rev-vdW-DF2 gives Sn3S4Se2 (C2/m) a ΔHf of -0.45 eV per atom.

r²SCAN shifted to the HSE06 gap gives SrIn2N2 (P63/mmc) a computed optical absorption onset relative to Eg of 0.04 eV, an energy at which direct absorption first reaches 10 per micrometre of 2.80 eV, an α_direct at λ = 589 nm of 6.0 per μm and a photovoltaic efficiency limit of a 0.5 μm film from direct optical transitions of 30.3 %.

r2SCAN gives AlCuZr₄ (P4/mcc, no. 124) a magnetization M of 0.09 μB per atom.

HSE06 predicts that MgMnGa4Se8 (C2) has a computed smallest direct band-gap energy Eg,dir of 2.83 eV.

r²SCAN with HSE06 band edges gives N_{P} in MgP₂ (P4₃2₁2, no. 96) (8b position, fractional coordinates 0.02, 0.02, 0.63, optimal growth conditions for forming the defect) a formation energy at the VBM for charge state 0 of 1.66 eV and a formation energy at the VBM for charge state -2 of 6.31 eV.

r²SCAN+rVV10 with HSE06 band edges predicts that Te_{Zn} in Zn₂MgTe₃ (Cc, no. 9) (4a site at x = 0.0, y = 0.25, z = 0.5, growth conditions giving the lowest defect formation energy) has a formation energy at the VBM for charge state +2 of 1.05 eV, a formation energy at the VBM for charge state +1 of 1.25 eV, a formation energy at the VBM for charge state 0 of 1.91 eV, a formation energy at the VBM for charge state -1 of 3.38 eV and a formation energy at the VBM for charge state -2 of 5.17 eV.

r2SCAN predicts that Fe₅La (P6/mmm, no. 191) has a volume magnetization μ0M of 1.50 T and a spin polarization at the Fermi level of -64 %.

PBEsol predicts that Li₃Cs₂I₅ (C2/m, no. 12) (at 8 GPa) has a length of lattice vector a of 15.38 Å, a b lattice parameter of 4.133 Å, a c lattice constant of 9.538 Å, a crystal density of 5.537 g/cc, a ⟨dNN⟩ of 2.735 Å and a minimum distance from Li to its nearest neighbors of 2.523 Å. As measured, Li3Cs2I5 (C2/m) has a = 16.668, b = 4.721, c = 10.987 Å (on the paper's own axes).

r²SCAN+rVV10 gives ZrGeO₃ (R3̄, no. 148) a volume per atom of 15.6 Å3/atom.

r2SCAN predicts that Rh₃CaB₂ (P6/mmm, no. 191) has a Drude plasma frequency of 3.8 eV, an rms Fermi velocity √⟨v_F²⟩ of 0.65 ×10⁶ m/s, a density of states at the Fermi level for both spins of 0.17 per eV per atom, an EPC constant λ of 0.14, an electron-phonon coupling parameter for transport of 0.14 and a phonon energy at 50% of the integrated transport EPC strength λtr of 23 meV.

PBEsol gives the (100) surface of CaNiGe2 (Cmcm) (no spin) an electron work function of 3.79 eV.

r2SCAN predicts that TaSr₂O₄ (I4/mmm, no. 139) has a lowest plasma energy Ep over electric-field directions of 0.58 eV, a second-largest principal plasma energy ħω_p as a fraction of the largest of 1, an integrated solar absorptance A_sol of an optically flat surface of 65 %, a luminous transmittance in daylight (10 nm film) of 94 %, a Q_LSP (−ε′/ε″) at 633 nm of 0.00 and a R(633 nm) of 23 %.